With optB86b-vdW, we obtain for BaIrIn2 (Cmcm) a volume of 25.6 Å³ per atom. As measured, it has a volume of 25.71 Å³/atom (diffraction).